First-principles data

SrGa2P2 [R-3m] | DFT (r2SCAN) | modulus of rigidity: 49.3 GPa | E: 119 GPa | Poisson's ratio: 0.20 | density: 4.29 g cm⁻³ | bulk modulus of elasticity: 66.6 GPa | universal anisotropic index: 0.68
CsFe$_2$As$_2$ [I4/mmm, no. 139] | DFT (r2SCAN) | modulus of rigidity: 24.9 GPa | E: 60.5 GPa | Poisson's ratio: 0.22 | density: 5.39 g cm⁻³ | bulk modulus of elasticity: 35.4 GPa | universal anisotropic index: 0.18
Sc$_3$CBi [Pm$\bar{3}$m, no. 221] | DFT (r2SCAN) | modulus of rigidity: 72.4 GPa | E: 175 GPa | Poisson's ratio: 0.21 | density: 6.23 g cm⁻³ | bulk modulus of elasticity: 99.5 GPa | universal anisotropic index: 0.03
Zr$_2$NiAs [P2$_1$/m, no. 11] | DFT (r2SCAN) | modulus of rigidity: 82 GPa | E: 208 GPa
La3Ga2AlO9 [P-3m1] | DFT (r2SCAN) | modulus of rigidity: 123 GPa | E: 308 GPa | Poisson's ratio: 0.25 | density: 7.07 g cm⁻³ | bulk modulus of elasticity: 204 GPa | universal anisotropic index: 0.06
Ga$_2$S$_3$ [Cmc2$_1$, no. 36] | r2SCAN+rVV10 | modulus of rigidity: 22.0 GPa | E: 56.6 GPa | Poisson's ratio: 0.29 | density: 3.91 g cm⁻³ | bulk modulus of elasticity: 35.8 GPa | universal anisotropic index: 5.9 [measured: Ga2S3 (Cc): bulk modulus 47 GPa (powder, high-pressure X-ray diffraction); Ga2S3 (β): density 3.63 g/cm³ (300 K)]
CaMgRu$_2$Ge$_2$ [P4mm, no. 99] | DFT (r2SCAN) | modulus of rigidity: 43.1 GPa | E: 110 GPa | Poisson's ratio: 0.28 | density: 6.02 g cm⁻³ | bulk modulus of elasticity: 82.1 GPa | universal anisotropic index: 0.72
LaHf$_2$Ni$_9$ [R$\bar{3}$m, no. 166] | DFT (r2SCAN) | modulus of rigidity: 68.8 GPa | E: 182 GPa | Poisson's ratio: 0.32 | density: 10.4 g cm⁻³ | bulk modulus of elasticity: 171 GPa | universal anisotropic index: 0.22
BaYPt$_2$Ga$_2$ [P$\bar{3}$m1, no. 164] | DFT (r2SCAN) | modulus of rigidity: 23.2 GPa | E: 63.3 GPa | Poisson's ratio: 0.37 | density: 9.00 g cm⁻³ | bulk modulus of elasticity: 75.0 GPa | universal anisotropic index: 0.41
Mg$_9$Sn$_5$ [R$\bar{3}$, no. 148] | DFT (r2SCAN) | modulus of rigidity: 31.4 GPa | E: 77.0 GPa | Poisson's ratio: 0.23 | density: 4.01 g cm⁻³ | bulk modulus of elasticity: 47.0 GPa | universal anisotropic index: 0.54
HoTaO4 [C2/c] | DFT (r2SCAN) | modulus of rigidity: 79.9 GPa | E: 207 GPa | Poisson's ratio: 0.30 | density: 9.39 g cm⁻³ | bulk modulus of elasticity: 169 GPa | universal anisotropic index: 0.32
AgCdZn2 [Cmcm] | DFT (r2SCAN) | modulus of rigidity: 33 GPa | E: 87 GPa
Sn$_2$Sb$_2$Te$_4$S [P$\bar{3}$m1, no. 164] | r2SCAN+rVV10 | modulus of rigidity: 23.2 GPa | E: 57.4 GPa | Poisson's ratio: 0.23 | density: 6.17 g cm⁻³ | bulk modulus of elasticity: 34.5 GPa | universal anisotropic index: 1.4
Ca$_2$IrZn [Amm2, no. 38] | DFT (r2SCAN) | modulus of rigidity: 26.1 GPa | E: 66.8 GPa | Poisson's ratio: 0.28 | density: 5.89 g cm⁻³ | bulk modulus of elasticity: 50.0 GPa | universal anisotropic index: 0.09
CoMnO3 [R-3] | r2SCAN+U | modulus of rigidity: 86.4 GPa | E: 226 GPa | Poisson's ratio: 0.31 | density: 5.55 g cm⁻³ | bulk modulus of elasticity: 192 GPa | universal anisotropic index: 0.27
CaAgGa$_4$ [Cmcm, no. 63] | DFT (r2SCAN) | modulus of rigidity: 28.7 GPa | E: 74.8 GPa | Poisson's ratio: 0.30 | density: 6.10 g cm⁻³ | bulk modulus of elasticity: 62.8 GPa | universal anisotropic index: 0.49
GeS [Cmcm, no. 63] | r2SCAN+rVV10 | modulus of rigidity: 20 GPa | E: 49 GPa
Y3Au2Si3 [Cmcm] | DFT (r2SCAN) | modulus of rigidity: 59.2 GPa | E: 149 GPa | Poisson's ratio: 0.26 | density: 7.66 g cm⁻³ | bulk modulus of elasticity: 103 GPa | universal anisotropic index: 0.14
Lu$_2$Te$_4$O$_{11}$ [C2/c, no. 15] | DFT (r2SCAN) | modulus of rigidity: 43.7 GPa | E: 107 GPa | Poisson's ratio: 0.23 | density: 7.16 g cm⁻³ | bulk modulus of elasticity: 59.2 GPa | universal anisotropic index: 1.3
Mn$_2$CoRu [P4/mmm, no. 123] | DFT (r2SCAN) | modulus of rigidity: 108 GPa | E: 274 GPa | Poisson's ratio: 0.27 | density: 8.94 g cm⁻³ | bulk modulus of elasticity: 194 GPa | universal anisotropic index: 0.61
Sr2SnSe3 [C2/c] | r2SCAN+rVV10 | modulus of rigidity: 25.4 GPa | E: 63.8 GPa | Poisson's ratio: 0.26 | density: 4.96 g cm⁻³ | bulk modulus of elasticity: 43.9 GPa | universal anisotropic index: 1.7
Sr$_3$MgGeN$_4$ [Pnna, no. 52] | DFT (r2SCAN) | modulus of rigidity: 44 GPa | E: 113 GPa
HfTi$_2$Mn [Immm, no. 71] | DFT (r2SCAN) | modulus of rigidity: 73.6 GPa | E: 188 GPa | Poisson's ratio: 0.28 | density: 8.31 g cm⁻³ | bulk modulus of elasticity: 140 GPa | universal anisotropic index: 0.22
TiTaPdPt [P4mm, no. 99] | DFT (r2SCAN) | modulus of rigidity: 74.4 GPa | E: 199 GPa | Poisson's ratio: 0.34 | density: 13.7 g cm⁻³ | bulk modulus of elasticity: 202 GPa | universal anisotropic index: 1.6